First-principles data

* amorphous HfO2, Nb on Hf's site, mean over sites: HSE06 (remark: this method missed its lab check; a learned potential made the glass) vertical (Franck–Condon) +1 → 0 transition level above the VBM 4.79 eV, vertical trap depth below the conduction band edge for q = +1 → 0 0.83 eV, vertical (Franck–Condon) 0 → +1 transition level above the VBM 2.60 eV, vertical trap depth below the conduction band edge for q = 0 → +1 3.02 eV, vertical (Franck–Condon) 0 → -1 transition level above the VBM 5.44 eV, vertical trap depth below the conduction band edge for q = 0 → -1 0.17 eV
* ZrNiRuGa (F-43m): r²SCAN L* (CIELAB colour) 74, a* value 1, color parameter b* -3, metric chroma C*ab 3
* monoclinic ZrO2 (#14), F interstitial paired with a H interstitial: HSE06 (remark: F_i–H_i can rearrange into a lower defect) metastable transition level ε(0/-) measured from the VBM 5.09 eV, metastable transition level ε(0/-) measured down from the CBM 0.12 eV, metastable transition level ε(-/2-) measured from the VBM 3.63 eV, metastable transition level ε(-/2-) measured down from the CBM 1.58 eV
* Re1 S1 Se3 W1 (#31), two-dimensional (2D) nanosheet, 1 layer: r2SCAN+D3(BJ) (remark: doubtful: the cells may differ in a second way, such as a distortion that only some of them made, so their differences needn't come from the stated change) cleaving energy 0.47 J/m²
* YPdPb (P-62m): r²SCAN elastic shear modulus 40.3 GPa, elastic modulus 105 GPa, Poisson ratio (ν) 0.31, mass per unit volume 9.84 g/cm3, bulk modulus B 91.2 GPa, universal anisotropy 0.54
* Cu2 Ge1 Se4 Zn1 (#82): PET-OMAD-S (machine-learned potential) cell volume per atom 21.4 Å3/atom; vs measured: Cu2 Ge1 Se4 Zn1 (I-42m): volume 21.73 Å³/atom (diffraction)
* Ba1 Fe1 O10 Si4 (#130): r2SCAN+U (remark: without LO-TO splitting) ω_max(Γ) 1283 cm-1
* Hf6CuSb2 (P-62m): r²SCAN (remark: metallic, and in good metals electrons carry most of the heat) Pugh ratio (K/G) 1.83, longitudinal elastic wave velocity (vl) 4.27 km s⁻¹, transverse acoustic velocity 2.40 km s⁻¹, average sound speed v_avg 2.67 km s⁻¹, ΘD 290 K, κ_min 0.67 W/m-K
* Ca6 Ge2 O1 (#14): r²SCAN E_hull 65 meV per atom, cohesive energy per atom 3.71 eV per atom, mass per unit volume 2.96 g/cm3
* Hf1 Nb1 S8 Zr2 (#12), two-dimensional (2D) nanosheet, 2 layers: rev-vdW-DF2 cleaving energy 0.37 J/m²
* Ba4 O6 Pd1 (#167), at 300 K: r²SCAN phononic part of the thermal conductivity for heat flow along the crystallographic a axis 2.7 W/m-K, lattice contribution to the b-axis thermal conductivity 2.7 W/m-K, lattice thermal conductivity along the c axis 3.3 W/m-K
* C15 NpFe2: r²SCAN L* (CIELAB colour) 82, a* value -3, color parameter b* 5, metric chroma C*ab 6
* K4GeO4 (P-1), electrons: HSE06+SOC Seebeck coefficient S at room temperature and doping concentration 1e+18 cm⁻³ -392 μV/K, Seebeck coefficient S at room temperature and doping concentration 1e+19 cm⁻³ -203 μV/K, Seebeck coefficient S at room temperature and doping concentration 1e+20 cm⁻³ -63 μV/K
* a-Al0.7Ca0.3O1.35 on top of 3C-SiC: dielectric-dependent PBE0 (remark: a learned potential made the glass; this method failed its lab check) calculated insulator band gap 6.872 eV
* Ag1 Ga1 O2 (#33): r²SCAN highest linear electro-optical (Pockels) coefficient 16.3 pm/V, (n³r)_max 174 pm/V, largest electro-optic n³r normalised to the permittivity along the field 16.1 pm/V
* KTlO (C2/m): r2SCAN+rVV10 elastic shear modulus 15 GPa, elastic modulus 39 GPa
* HfTiO4 (I41md), electrons: r2SCAN+SOC Seebeck coefficient S at T = 600 K and doping concentration 1e+18 cm⁻³ -849 μV/K, Seebeck coefficient S at T = 600 K and doping concentration 1e+19 cm⁻³ -651 μV/K, Seebeck coefficient S at T = 600 K and doping concentration 1e+20 cm⁻³ -452 μV/K, Seebeck coefficient S at T = 600 K and doping concentration 1e+21 cm⁻³ -255 μV/K
* Ba2 Bi2 O2 Te3 (#12), at 300 K: r2SCAN+rVV10 median group velocity of heat-carrying phonons along the direction of lowest thermal conductivity 0.99 km s⁻¹, median lifetime of phonons carrying heat along the worst-conducting direction 16 ps
* As2 Ti1 Zr2 (#127): r²SCAN ρλ along the worst axis 31.5 ×10⁻¹⁶ Ω m²
* GdIn (Pmmm): r²SCAN wavelength at the reflectance minimum 720 nm, reflectance R(λ_dip) 48 %
* Fe2 La2 O3 S2 (#139): r²SCAN maximum integrated spin magnetization within an atomic sphere 3.22 μB, min E(other magnetic orders) − min E(altermagnetic orders) -47 meV per magnetic atom; vs measured: ordered moment 3.3 μB (anti-Sr2MnO2Mn2Sb2 type, tetragonal, for Fe, 1.8 K, neutron powder diffraction)
* Bi2 P6 Sn3 (#160): HSE06 cell volume per atom 22.4 Å3/atom
* Cu1 F2 O2 Sr2 (#139): r²SCAN Pugh ratio (K/G) 2.61, longitudinal elastic wave velocity (vl) 5.40 km s⁻¹, transverse acoustic velocity 2.72 km s⁻¹, average sound speed v_avg 3.05 km s⁻¹, ΘD 376 K, κ_min 1.0 W/m-K
* γ′-Ni3Al (#221): revTPSS calculated VBM–CBM gap 0.00 eV; vs measured: band gap 0 eV (Cu3Au type, a metal, no gap)